NaZn13-type Cu13Ba | DFT-r2SCAN | calculated band gap 0.00 eV [measured: band gap 0 eV (a metal, no gap)]
RuZrSi [P-62m], +1.5% [11-20] uniaxial strain | DFT-r2SCAN | volume 16.0 Å³ per atom [measured: unstrained RuZrSi (P-62m): volume 15.78 Å³/atom (diffraction)]